First-principles data

| formula | space group | case | functional | result | measured |
|---|---|---|---|---|---|
| Ta$_5$S$_8$(10$\bar{1}$0) surface | P6$_3$/mmc, No. 194 | outermost layer half a plane of Ta, subsurface 2 S | r2SCAN meta-GGA | on-site magnetic moment μ of the outermost Ta atoms 0.12 μB | - |
| VSn$_2$ | I4/mcm, No. 140 | - | r2SCAN+SOC | magnetocrystalline anisotropy energy per unit volume 0.30 MJ/m³; magnetic anisotropy ΔE 0.12 meV per magnetic atom | - |
| iron diantimonide (FeSb$_2$) | Pnnm, No. 58 | - | r2SCAN meta-GGA | V$_{zz}$(Fe) -7.29 ×10²¹ V/m²; EFG asymmetry (Fe) 0.88; V$_{zz}$(Sb) -24.9 ×10²¹ V/m²; EFG asymmetry (Sb) 0.27; Sb quadrupolar coupling magnitude 327 MHz; highest-frequency Sb NQR line 96.8 MHz | - |
| InSeS | P2$_1$/c, No. 14 | - | r2SCAN+rVV10 | V$_{zz}$(S) -8.02 ×10²¹ V/m²; EFG asymmetry (S) 0.38; S quadrupolar coupling magnitude 13.5 MHz; highest-frequency S NQR line 6.88 MHz | - |
| Ti$_6$Al$_2$N | I4/mmm, No. 139 | - | r2SCAN meta-GGA | formation energy per atom -0.69 eV per atom | - |
| SiO2 | P6222 | -1.6% uniaxial strain along [0001] | DFT (PBEsol) | cell volume per atom 13.7 Å3/atom | unstrained SiO2 (P6222): volume 13.23 Å³/atom (diffraction) |
| Ti2Ru5GaB2 | P4/mbm | - | r2SCAN meta-GGA | reflectance (λ = 450 nm) 53 %; reflectance (λ = 550 nm) 53 %; reflectance (λ = 633 nm) 55 %; reflectance (λ = 650 nm) 54 % | - |
| CaSn$_3$Te$_4$ | I4$_1$32, No. 214 | - | r2SCAN meta-GGA | formation energy per atom -0.66 eV per atom | - |
| Li3MgRh2O6 | C2/m | - | HSE06 hybrid DFT | largest absolute integrated magnetization in any Rh atomic sphere 0.57 μB | - |
| La2MgIrO6 | P21/c | - | r2SCAN meta-GGA | √⟨u_a²⟩ of Ir at 298 K 0.052 Å; rms displacement of Ir along the b axis at 298 K 0.055 Å; rms displacement of Ir along c at 298 K 0.053 Å; √⟨u_a²⟩ of O at 298 K 0.081 Å; rms displacement of O along the b axis at 298 K 0.087 Å; rms displacement of O along c at 298 K 0.085 Å | - |
| Hf$_6$FeSi$_2$ | P$\bar{6}$2m, No. 189 | - | r2SCAN meta-GGA | ρ 11.7 g cm⁻³ | - |
| gamma-tungstia | - | - | r2SCAN meta-GGA | Raman shift Δν̃ of the most intense peak 797 cm⁻¹; area fraction of the most intense Raman line in per cent 37; differential Raman cross section per unit volume of the strongest line 4500 ×10⁻⁹ per cm per sr; sum of the scattering efficiencies of all Raman lines 12000 ×10⁻⁹ per cm per sr; orientationally averaged clamped-ion permittivity 5.32 | electronic permittivity 5 (300 K) |